With r2SCAN meta-GGA, we obtain for the neutral V_Se defect (next to 1 Mg and 3 Zn) in tetragonal MgZn4Se5 [I-4] (30-atom host supercell, chemical potentials taken from the elemental phases) a defect formation enthalpy ΔHf of 3.9 eV.
With r2SCAN meta-GGA, we obtain for monoclinic Ta5Nb2W5 [C2/m] a ρ_calc of 16.42 g/cm^3, a signed distance to the hull of all other phases (positive above) of 30 meV per atom, a cohesive energy of 7.74 eV/atom and a Fermi-level density of states of 0.81 per eV per atom.
Calculations on CdSe [R3m] with r2SCAN+rVV10 yield an a-axis thermal pressure coefficient at 300 K of 0.44 MPa/K, a compressive thermal stress along b per unit temperature rise in a fixed cell at 300 K of 0.44 MPa/K and a ∂Pc/∂T at constant strain at 300 K of 0.41 MPa/K.
With HSE06 hybrid DFT, we obtain for Co2(OH)3Cl [C2/m] a magnitude of the largest Co magnetic moment within atomic spheres of 2.65 Bohr magnetons.
Calculations on orthorhombic scandium monogermanide (ScGe) [Cmcm] with r2SCAN meta-GGA yield a √⟨u²⟩ per Cartesian component for Sc at 0 K of 0.044 Å and a √⟨u²⟩ per Cartesian component for Ge at 0 K of 0.040 Å.
Calculations on tetragonal BaTiO3 (110) covered by orthorhombic Hf3AlN (001) with r2SCAN+rVV10 (remark: this method failed a lab check: work of separation) yield a separation work of 2.73 J m-2.
Calculations on PrOI [P4/nmm] with r2SCAN+rVV10 yield a root mean square atomic displacement (Pr, ∥ c, 298 K) of 0.100 Å, a u_rms of Pr perpendicular to c at 298 K of 0.074 Å, a root mean square atomic displacement (O, ∥ c, 298 K) of 0.109 Å, a u_rms of O perpendicular to c at 298 K of 0.078 Å, a root mean square atomic displacement (I, ∥ c, 298 K) of 0.112 Å and a u_rms of I perpendicular to c at 298 K of 0.113 Å.
With r2SCAN with spin–orbit coupling, we obtain for holes in the valence band of monoclinic Cu2Al2SeS3 [C2] a 300 K Seebeck coefficient when doped to 1e+18 carriers per cubic centimeter of 538 μV/K, a 300 K Seebeck coefficient when doped to 1e+19 carriers per cubic centimeter of 344 μV/K, a 300 K Seebeck coefficient when doped to 1e+20 carriers per cubic centimeter of 176 μV/K and a 300 K Seebeck coefficient when doped to 1e+21 carriers per cubic centimeter of 86 μV/K.
Calculations on monoclinic Cu2MoO5 [C2/m] with r2SCAN meta-GGA yield an incompressibility of 64 GPa.
With r2SCAN+rVV10 with HSE06 band edges, we obtain for the Ga_Bi defect in orthorhombic Bi3GaS6 [Cmc21] (Wyckoff 8b, (x, y, z) = (0.19, 0.4, 0.07)) a charge-state transition level (4+/2+) referenced to the VBM of 0.58 eV, a charge-state transition level (4+/2+) under the CBM of 1.56 eV, a charge-state transition level (2+/0) referenced to the VBM of 1.43 eV, a charge-state transition level (2+/0) under the CBM of 0.72 eV, a charge-state transition level (0/2-) referenced to the VBM of 1.80 eV and a charge-state transition level (0/2-) under the CBM of 0.34 eV.
With r2SCAN+rVV10 shifted to the HSE06 gap, we obtain for monoclinic RbBePuSe3 [P21/m] a 589 nm refractive index for polarization 29° off the c-axis of 2.13, an index of refraction at 47° to the a-axis for a wavelength of 589 nm of 2.53 and a n (E ∥ b, λ = 589 nm) of 2.72.
With AM05+SOC, we obtain for tetragonal AlCo2Ni [P4/mmm] a net spin moment of 0.7 Bohr magnetons per atom.
When SiO2 (P42/mnm) is measured, the optical gap is 8.75 eV (single crystal, 290 K, optical absorption threshold). With GGA-PBEsol, we obtain for SiO2 [I41/amd] a calculated lowest direct bandgap of 6.743 eV.
With r2SCAN+rVV10, we obtain for amorphous (La2O3)0.299(SiO2)0.455(TiO2)0.247 (remark: a learned potential made the glass) a density d of 4.74 g/cm^3.
With r2SCAN+rVV10, we obtain for rhombohedral Ba4O3 [R-3m] a λ_dip (reflectance) of 540 nm and a reflectivity at the dip wavelength of 6 %.
With r2SCAN meta-GGA, we obtain for CeNiAl4 [Cmcm] an average Bader volume of Ce of 21.1 Å^3, an average Bader volume of Ni of 27.2 Å^3 and an average Bader volume of Al of 14.4 Å^3.